CaTaN2 (Fd-3m), compare: mixture / RPBE / V_RPBE 12.41 Å³/atom / ΔEf (RPBE) -1.008 eV atom⁻¹; vs experimental value: CaTaN2 (R-3m): formation enthalpy -643.7 kJ/mol (powder, high-temperature oxide melt drop solution calorimetry)
perovskite-type CeRh3B (100) / r2SCAN / N2 adsorption energy ΔE_ads in the molecular state from r2SCAN -1.18 eV
defect chalcopyrite HgGa2Se4 (I-4) / r2SCAN+rVV10 and r2SCAN / longitudinal piezoelectric e constant maximised over direction 0.31 C m⁻² / maximum longitudinal piezoelectric strain coefficient 5.3 pC/N / largest shear piezoelectric strain coefficient 9.4 pC/N / magnitude of the hydrostatic piezoelectric coefficient dh 0.0 pC/N / maximum longitudinal piezoelectric voltage coefficient g33* 47.8 mV m/N / highest electromechanical coupling constant K² (thickness mode) 1.1 %
Sr0.9Ta0.1O1.15 on a 4H-SiC substrate / r2SCAN with hybrid band edges (remark: a learned potential made the glass) / valence band step from Sr0.9Ta0.1O1.15 to 4H-SiC 1.684 eV
tetragonal BaCu2S2 (I4/mmm, #139) / r2SCAN / mean atoms-in-molecules (AIM) basin volume for Ba 24.9 Å3 / mean atoms-in-molecules (AIM) basin volume for Cu 12.5 Å3 / mean atoms-in-molecules (AIM) basin volume for S 22.8 Å3
hexagonal Hf3PtAl3Si2 (P-62m, #189) / r2SCAN / imaginary part of the interband dielectric function at 0.5 eV 49 / imaginary part of the interband dielectric function at 0.75 eV 39 / imaginary part of the interband dielectric function at 1 eV 33 / imaginary part of the interband dielectric function at 1.25 eV 28 / imaginary part of the interband dielectric function at 1.5 eV 23 / imaginary part of the interband dielectric function at 2 eV 25
trigonal BaRu2O6 (P-31m, #162), at 300 kelvin / r2SCAN / κph ∥ a 7.8 W m⁻¹ K⁻¹ / LTC along the b-axis 7.8 W m⁻¹ K⁻¹ / phonon thermal conductivity parallel to c 3.2 W m⁻¹ K⁻¹
orthorhombic Pd2Se3 (Cmcm, #63) / r2SCAN+rVV10 shifted to the HSE06 gap / refractive index along the a axis at 589 nm 3.80 / refractive index n along [010] at λ = 589 nm 3.38 / refractive index for 589 nm light polarised parallel to the c-axis 5.21
rhombohedral Au2CuSn (R3m, #160) / HSE06 / K0 90 GPa
GaAl3O6 (R-3), interstitial Be / r2SCAN, against HSE06's band edges / depth of the donor charge transition level from the CBM 0.95 eV / deepest defect transition level, from the nearer of the VBM and CBM 1.13 eV
orthorhombic TiNbW2Al12 (Pmmm, #47) / SCAN / average DOS within approximately ±0.4 eV of the Fermi level 0.317 states/eV per atom
monoclinic KAgHfS3 (P21/m, #11) / r2SCAN / K0 36 GPa
Y2Cu3Zn (R-3m), on the lattice of Y2Ir3Zn / PBEsol / ρλ along the c-axis 10.02 10⁻¹⁶ Ω m²
orthorhombic Ca2ThTe3S (Amm2, #38) / PBEsol / calculated band gap 1.2 eV
monoclinic YGaO3 (110) (C2/c, #15), O termination above Y / r2SCAN / Δz of surface O (positive away from the slab center) -0.04 angstrom
orthorhombic Ca4InGeN2 (Amm2, #38) / r2SCAN / plasma frequency ωp 3.00 eV / rms electron group velocity at EF 5.66 ×10⁵ m/s / electrical resistivity times electron MFP 35.2 ×10⁻¹⁶ Ω m² / minimum plasma energy ħω_p 0.36 eV / maximum plasma energy ħω_p 4.71 eV / ρλ product along the best axis 16.0 ×10⁻¹⁶ Ω m²
orthorhombic MnCuAs (Pnma, #62), double counting: fixed, bands: r2scan, kelvin: 600 / r2SCAN+DMFT at 600 K with a fixed double counting / relative change in resistivity for a tenfold reduction in the assumed scattering rate 2 % / thermoelectric power factor S²σ of the paramagnetic phase at 600 K from DMFT 0.5 μW/(cm K²) / κe(600 K) from paramagnetic DMFT 4.6 W m⁻¹ K⁻¹
CrB-type YSi, -1.5% strain applied along the [010] axis / optPBE-vdW / min. optical phonon freq. at Γ (imag. as negative) 146.1 1/cm
trigonal Tl3Mg2CdF9 (P-3m1, #164) / r2SCAN shifted to the HSE06 gap / refractive index extrapolated to infinite wavelength 1.77 / electronic contribution to the dielectric constant 3.14 / n(589 nm) 1.80 / birefringence Δn at long wavelengths 0.000 / Δn(589 nm) 0.000 / Abbe's number 34
Fe3Si (Fm-3m) / revTPSS / longitudinal sound speed 7.18 km/s / shear wave velocity 3.91 km/s / θ_Debye 581 K; vs experimental value: Debye temperature 477 K
gallium oxide (11−20) (corundum structure)–molybdenum(110) interface / r2SCAN+rVV10 with HSE06 band edges / n-type Schottky barrier height 0.16 eV
CuAsN2 (Fdd2), I-4 order / WC (remark: doubtful: it includes the strain energy of another functional's geometry) / total energy with respect to the I-42d-ordered phase -0.013 meV atom⁻¹
monoclinic Ba3Mg7Ga4 (C2/m, #12) / r2SCAN / plasma frequency ωp 2.77 eV / rms electron group velocity at EF 3.88 ×10⁵ m/s / electrical resistivity times electron MFP 26.4 ×10⁻¹⁶ Ω m² / minimum plasma energy ħω_p 2.34 eV / maximum plasma energy ħω_p 3.24 eV / ρλ product along the best axis 19.1 ×10⁻¹⁶ Ω m²
trigonal Ca2H2O (P-3m1, #164) / a calculation of effective masses (r2SCAN on HSE06's structure, without spin-orbit coupling) / energy separation between the CBM and the opposite-spin conduction band edge 0.00 eV / vertical energy gap from the conduction band edge to the next band up 3.24 eV / minimum splitting between the top two valence bands near the VBM 2.03 eV / hole effective mass in the lightest direction 0.51 m_e / maximum eigenvalue of the hole effective-mass tensor 0.75 m_e / splitting between the spin-up and spin-down valence band maxima 0.00 eV